Simulation summary

r2SCAN gives Co6ZnGe [#123] (spins ferromagnetic) a total magnetic moment per atom of 1.22 Bohr magnetons per atom.
BEEF-vdW gives the (100) face of CrSnO4 [#119] (7.6 Å film) a total magnetic moment per atom of 0.33 Bohr magnetons per atom.
r2SCAN+D4 predicts that aluminum monosulfide [#194] has a total magnetic moment per atom of 0.00 Bohr magnetons per atom.
r2SCAN+U gives BaCaCrF7 [#13] a total magnetic moment per atom of 0.30 Bohr magnetons per atom.
r2SCAN+rVV10 predicts that Rb5US5 [#12] has a total magnetic moment per atom of 0.00 Bohr magnetons per atom.
r2SCAN predicts that WAlB [Cmcm] has a total magnetic moment per atom of 0.00 Bohr magnetons per atom.
r2SCAN gives TiVMoCo [#99] a total magnetic moment per atom of 0.00 Bohr magnetons per atom.
r2SCAN gives Zn2ZrO4 [#61] a total magnetic moment per atom of 0.00 Bohr magnetons per atom.
r2SCAN+U+rVV10 gives MnFeO2(OH) [#11] a total magnetic moment per atom of 0.00 Bohr magnetons per atom.
r2SCAN gives YThCo2Sn2 [#129] a total magnetic moment per atom of 0.00 Bohr magnetons per atom.
rSCAN gives Cd2Mn2SeTe3 [#156] a total magnetic moment per atom of 1.25 Bohr magnetons per atom.
r2SCAN gives arsenopyrite-type FeAsTe a total magnetic moment per atom of 0.00 Bohr magnetons per atom.
rVV10 predicts that Fe2As2N3Br3 [#1] has a total magnetic moment per atom of 0.00 Bohr magnetons per atom.
r2SCAN gives K4BaPu3O12 [#229] a total magnetic moment per atom of 0.30 Bohr magnetons per atom.
r2SCAN predicts that Sr2RhRuO6 [C2/m] has a total magnetic moment per atom of 0.00 Bohr magnetons per atom.
r2SCAN predicts that Lu2B4O9 [#5] has a total magnetic moment per atom of 0.00 Bohr magnetons per atom.
LDA predicts that Y2AsBr2 [R-3m] has a total magnetic moment per atom of 0.00 Bohr magnetons per atom.
As measured, CrCl3 (rhombohedral low-temperature phase, R-3) has a saturation moment per atom of 0.75 μB (in a saturating field, 2 K, magnetization). vdW-DF-cx gives chromium(III) chloride [#12] a total magnetic moment per atom of 0.75 Bohr magnetons per atom.
HSE06 gives La8BiSc7O24 [P-1] a total magnetic moment per atom of 0.00 Bohr magnetons per atom.
r2SCAN predicts that CaMn3GaAl7Te16 [#1] has a total magnetic moment per atom of 0.00 Bohr magnetons per atom.
r2SCAN gives Y8IrGa2 [#12] a total magnetic moment per atom of 0.00 Bohr magnetons per atom.
When VFe (Pm-3m) is measured, the saturation moment per atom is 0.49 μB (CuZn type, 0 K, ordered state). r2SCAN gives CsCl-type VFe a total magnetic moment per atom of 0.41 Bohr magnetons per atom.
BEEF-vdW gives uranium diboride [#191] a total magnetic moment per atom of 0.00 Bohr magnetons per atom.
r2SCAN+rVV10 gives MnCdZnO3 [P-3m1] (remark: not the ground state) a total magnetic moment per atom of 0.83 Bohr magnetons per atom.
r2SCAN+U predicts that Li4Fe2Si3O10 [#15] has a total magnetic moment per atom of 0.00 Bohr magnetons per atom.
r2SCAN predicts that TiNb2C2 [#166] has a total magnetic moment per atom of 0.00 Bohr magnetons per atom.
r2SCAN+rVV10 predicts that Hg11TcTe4S8 [#1] has a total magnetic moment per atom of 0.00 Bohr magnetons per atom.
r2SCAN+U+rVV10 gives Ni2MnBr6 [C2/m] a total magnetic moment per atom of 0.00 Bohr magnetons per atom.
r2SCAN predicts that AgAs2 [C2/c] has a total magnetic moment per atom of 0.00 Bohr magnetons per atom.
r2SCAN+rVV10 predicts that tetragonal KN3 [I4/mcm] has a total magnetic moment per atom of 0.00 Bohr magnetons per atom.
r2SCAN+U gives ZrVO4 [I41md] a total magnetic moment per atom of 0.17 Bohr magnetons per atom.
HSE06 predicts that RhPt5Ni4 [#123] has a total magnetic moment per atom of 0.79 Bohr magnetons per atom.